Simulation summary

KCdWTe2Cl3 (P3)
functional: HSE
calculated min. direct gap: 1.53 eV

Y2GeO5 (P21/c)
functional: HSE
calculated band-gap energy: 5.72 eV

orthorhombic GeSe (Cmcm, #63)
functional: r2SCAN+rVV10
mean atomic volume: 22.7 Å³ per atom
experimental value: GeSe (Pnma): volume = 22.57 Å³/atom (diffraction)

trigonal Ge2SSeTe2 (P3m1, #156), in the unit cell of Hf2SSeTe2
functional: rMS-RPBEl
calculated band-gap energy: 0.00 eV

monoclinic Cu3GaAl2Se6 (C2, #5), Al(Ga), optimal growth conditions for forming the defect
functional: r2SCAN with HSE06 band edges
midgap formation energy: -0.02 eV

Sr3Zn4Sn2 (C2/m)
functional: r²SCAN
elastic tensor component C46: -5.8 GPa

double perovskite Sr2SmSbO6, substitutional Mg impurity at the Sm site
functional: HSE
remark: 4f levels left out
donor level (1+/0) above E_v: 0.65 eV
donor level (1+/0) below E_c: 4.98 eV
acceptor level (0/1-) above E_v: 0.70 eV
acceptor level (0/1-) below E_c: 4.93 eV

orthorhombic Ni5Si2P3 (Pbca, #61)
functional: r²SCAN
ρλ figure of merit along the worst transport axis: 57.2 ×10⁻¹⁶ Ω m²

tetragonal Sc2AsSe (P4/mmm, #123)
functional: r²SCAN
remark: metallic, and in good metals electrons carry most of the heat
Wiedemann–Franz electronic thermal conductivity at 300 K: 36 W m-1 K-1
ratio of bulk modulus to shear modulus: 1.51
compressional wave velocity: 5.89 km/s
v_t: 3.49 km/s
average sound velocity: 3.87 km/s
Debye characteristic temperature: 422 K
amorphous limit of the lattice thermal conductivity: 0.96 W m-1 K-1

monoclinic HfSnPt2Se8 (P2/m, #10)
functional: HSE
remark: doubtful: it includes the strain energy of another functional's geometry
formation energy per atom: -0.68 eV atom⁻¹

cubic Ca4Te3S (Pm-3m, #221)
functional: optB88-vdW
formation energy per atom: -1.90 eV atom⁻¹

trigonal HfTiCSe (P-3m1, #164)
functional: r²SCAN
unscreened Drude plasma frequency ħω_p: 2.62 eV
smallest principal Drude plasma energy ħω_p: 2.03 eV
lowest plasmon energy ħω_pl: 21.12 eV
solar absorptivity of the opaque material: 49 %
T_lum (film thickness 10 nm): 39 %
hyperbolic spectral bandwidth Δ(ħω): 0.00 eV